Simulation summary

Formula & Space group & Functional & K$_{0}$ [GPa] & measured \\
\hline
Y$_{4}$CNO$_{2}$ & #139 & PBEsol & 159 & - \\
BaCu$_{4}$SbP$_{2}$ & #123 & r2SCAN & 74 & - \\
Ta3Mn2Fe & P4/mmm & PBEsol & 254 & - \\
Co$_{4}$Ni$_{3}$Pd & #38 & r2SCAN & 215 & - \\
Sr4O3 & P-43m & AM05 & 47 & - \\
CsCl-type LaAg & #221 & r²SCANh & 56 & bulk modulus = 48.9 GPa (270 K, from measured elastic constants) \\
Al$_{4}$AsSb$_{3}$ & #25 & LDA & 60 & - \\
alpha-copper(II) metavanadate & #2 & r²SCAN+U+rVV10 & 97 & - \\
CaZnSbH & R-3m & PBEsol & 48 & - \\
PbAlVO$_{5}$ & #144 & r²SCAN+rVV10 & 64 & - \\
Pd$_{4}$NiCoSn$_{2}$ & #47 & SevenNet-0 (machine-learned potential) & 158 & - \\
AgAsSe$_{2}$ & #166 & r²SCAN+rVV10 & 76 & - \\
Na$_{4}$HgSb$_{2}$ & #166 & PET-OMAD-S+D3(BJ) (machine-learned potential) & 19 & - \\
Ti4SiB & P4/mcc & r2SCAN & 158 & - \\
Pd4AuIn & C2/m & PBEsol & 179 & - \\
Ga$_{4}$P$_{2}$AsSb & #82 & GFN1-xTB (tight binding) & 63 & - \\
C$_{14}$H$_{34}$N$_{4}$O$_{4}$ & #2 & r²SCAN+rVV10 & 18 & - \\
Ba$_{2}$RhO$_{4}$ & #139 & r2SCAN & 119 & - \\
C8H7KO2S & P21/c & r²SCAN+rVV10 & 15 & - \\
NaCaAlF6·H2O & P21/c & r2SCAN & 71 & - \\
BaSr$_{2}$Au$_{6}$ & #191 & r2SCAN & 55 & - \\
Ta$_{3}$BC$_{3}$ & #44 & PET-OMat-S (machine-learned potential) & 290 & - \\
ZrFe$_{4}$B & #191 & r2SCAN & 172 & - \\
Mn2Ge3O8 & C2/m & r²SCAN+U & 165 & - \\